| Crystal | Space group | System | Method | Result | experimental value |
|---|---|---|---|---|---|
| LaCoGe3 | I4mm | - | AM05 | lattice constant a 4.295 Å; lattice constant c 9.775 Å | a = 4.351, c = 9.872 Å (tetragonal BaNiSn3 type, 300 K, powder X-ray diffraction) |
| Sc$_2$CAs | P6$_3$/mmc, No. 194 | - | r²SCAN | interband ε2 (0.5 eV) 1.3; interband ε2 (0.75 eV) 2.9; interband ε2 (1 eV) 6.3; interband ε2 (1.25 eV) 16; interband ε2 (1.5 eV) 14; interband ε2 (2 eV) 11 | - |
| Sr2ZrPt4Ga3 | P-4m2 | - | r²SCAN | states at the Fermi level per eV per atom of its element (Sr 4d) 0.50; states at the Fermi level per eV per atom of its element (Zr 4d) 1.34; states at the Fermi level per eV per atom of its element (Pt 5d) 0.45; states at the Fermi level per eV per atom of its element (Ga 4s) 0.047; states at the Fermi level per eV per atom of its element (Ga 4p) 0.59 | - |
| Sr$_4$BaO$_5$ | I4/mmm, No. 139 | - | GGA-PBEsol | elastic Debye temperature 396.9 K | - |
| Ta$_5$Ga$_2$Si | I4/mcm, No. 140 | - | r²SCAN | formation energy -0.4 eV/atom | - |
| ZrSe$_2$ | P2$_1$/m, No. 11 | - | r²SCAN | mean Bader charge (Zr) 2.01 e; mean Bader charge (Se) -1.01 e | - |
| GdRuCu | Imma, No. 74 | - | r²SCAN | colour CIELAB (L*) 81; colour CIELAB (a*) 1; colour CIELAB (b*) 2; colour CIELAB (C*) 2 | - |
| Mn$_2$RuIr$_6$ | P$\bar{1}$, No. 2 | - | r²SCAN | field gradient Vzz (Mn) 1.28 ×10²¹ V/m²; field gradient's asymmetry (Mn) 0.89; quadrupole coupling size (Mn) 10.2 MHz; highest NQR line (Mn) 2.75 MHz; field gradient Vzz (Ru) -3.81 ×10²¹ V/m² | - |
| WMo$_3$ | Fm$\bar{3}$m, No. 225 | - | r²SCAN | bulk modulus 285 GPa | - |
| Tl2U3NpO12 | R-3m | - | r²SCAN | distance to the next valence band of its spin 0.03 eV; distance to the valence top of the other spin 1.68 eV | - |
| CoZrF$_6$ | R$\bar{3}$, No. 148 | - | PBEsol+U | magnetic moment 0.4 μB/atom | - |
| Rb$_2$Li$_3$I$_5$ | C2/m, No. 12 | - | r²SCAN+rVV10 | mean Bader charge (Rb) 0.83 e; mean Bader charge (Li) 0.90 e; mean Bader charge (I) -0.87 e | - |
| Sn$_2$SeS$_3$ | Pm, No. 6 | - | r²SCAN+rVV10 | hole density of states mass 1.9 m_e; effective density of valence states at 300 K 6.4e+19 per cm³; distance to the next valence band 0.10 eV | - |
| orthorhombic CaZrO3 | Pnma | (001) surface, 8.3 Å film | HSE06 | surface ionization energy 6.8 eV | - |
| Ba$_3$CaPd$_2$O$_6$ | C2, No. 5 | - | GGA-PBEsol | electron effective mass 0.82 m_e | - |
| Co$_2$AlRh$_3$S$_8$ | R3m, No. 160 | - | r²SCAN+rVV10 | formation energy -0.7 eV/atom | - |
| TaW5Mo | Fmm2 | -1.5% biaxial strain in the (001) plane | GGA-PBEsol | volume 16 Å³/atom | - |
| Ta2MoCo20B6 | Fm-3m | - | r²SCAN | bulk modulus 241 GPa | - |
| NaSrNb$_2$O$_6$F | I$\bar{4}$m2, No. 119 | - | r²SCAN | field gradient Vzz (F) 3.22 ×10²¹ V/m²; field gradient's asymmetry (F) 0.00 | - |
| Sr$_2$CdRuO$_6$ | C2/m, No. 12 | - | r²SCAN | magnetisation 0.17 T; spin polarisation at Fermi level 100 % | - |
| BaLaAuS$_3$ | Cmcm, No. 63 | - | r²SCAN+rVV10 | field gradient Vzz (Ba) 2.38 ×10²¹ V/m²; field gradient's asymmetry (Ba) 0.88; quadrupole coupling size (Ba) 13.6 MHz; highest NQR line (Ba) 7.62 MHz; field gradient Vzz (La) 3.96 ×10²¹ V/m² | - |
| In$_3$Ga$_2$P$_2$Sb$_3$ | C2, No. 5 | - | TASK | theoretical band gap 0.9 eV | - |
| Cd$_3$TeSe$_2$ | Fdd2, No. 43 | (100) slab, top layer Cd, then CdTeSe$_2$, from the bulk band edges | r²SCAN+rVV10 | surface electron affinity 4.8 eV | - |
| CrCoGe | P6$_3$/mmc, No. 194 | - | PET-OMat-S (machine-learned potential) | lowest optical phonon at the zone centre (negative if imaginary) 116.5 cm⁻¹ | - |